Calculated properties

2H-silicon carbide [P6$_{3}$mc, No. 186], uniaxially strained by -4.5% along [0001] by PBEsol on HSE06 bands+SOC (remark: doubtful) → mean transverse electron mobility (⊥ to the loading axis, 300 K) 802.6 cm²/Vs, one-third of the trace of the hole mobility tensor at room temperature 461.8 cm²/Vs, mean transverse hole mobility μ$_{h}$ (⊥ loading axis, T = 300 K) 268.2 cm²/Vs [expt.: unstrained SiC (4-layer polytype, P63mc): electron mobility = 900 cm²/(V s) (300 K, handbook's upper value for pure samples); unstrained SiC (phase not stated): hole mobility = 40 cm²/(V s) (single crystal, 300 K)]